At the PBEsol+DMFT level, Mo3C2P (R32) shows a γ of 4.488 mJ/(mol K²).

According to PBEsol+DMFT, Au3Nb5 (No. 123) has a γ of 14.696 mJ/(mol K²).

According to PBEsol+DMFT, Sn2PdNi9 (No. 123) has a γ of 67.07 mJ/(mol K²).

According to PBEsol+DMFT, Cu2Co5 (No. 12) has a γ of 124.18 mJ/(mol K²).

At the PBEsol+DMFT level, Pt2RuV (No. 123) shows a γ of 14.608 mJ/(mol K²).

According to PBEsol+DMFT, Bi3Rh4Nb4Sb (No. 215) has a γ of 71.17 mJ/(mol K²).

According to PBEsol+DMFT, the (001) facet of CuNi2Ti (No. 59) (d_slab = 4.4 Å) has a γ of 10.592 mJ/(mol K²).

At the PBEsol+DMFT level, NbS2 (niobium(IV) sulfide) (No. 166) shows a γ of 5.151 mJ/(mol K²). Measurements on NbS2 (P63/mmc) find a Sommerfeld coefficient of 18.39 mJ/(mol K²) (below 10 K, from the heat capacity, on a polycrystal).

According to PBEsol+DMFT, Mo2Ti2C3N (No. 166) (at the lattice parameters of Ti2Cr2C3N) has a γ of 6.104 mJ/(mol K²).

At the PBEsol+DMFT level, Mg4CuS5 (Immm) shows a γ of 6.82 mJ/(mol K²).

According to PBEsol+DMFT, MgZrIrCo (F-43m) has a γ of 2.788 mJ/(mol K²).

According to PBEsol+DMFT, Ni3Ge4 (No. 166) has a γ of 6.601 mJ/(mol K²).

At the PBEsol+DMFT level, V2CSn (No. 40) shows a γ of 11.884 mJ/(mol K²).

At the PBEsol+DMFT level, Pb2TiNbO6 (P4/mmm) (-1% biaxial strain in the (001) plane) shows a γ of 8.11 mJ/(mol K²).

At the PBEsol+DMFT level, fluorite-type CoSi2 (Fm-3m) (+6.75% shear strain between [110] and [001]) shows a γ of 2.703 mJ/(mol K²). Experiment gives unstrained CoSi2 (Fm-3m) a Sommerfeld coefficient of 3.69 mJ/(mol K²) (low-temperature specific heat).

According to PBEsol+DMFT, GaZnCo2Pt2Hf2 (No. 115) has a γ of 48.960 mJ/(mol K²).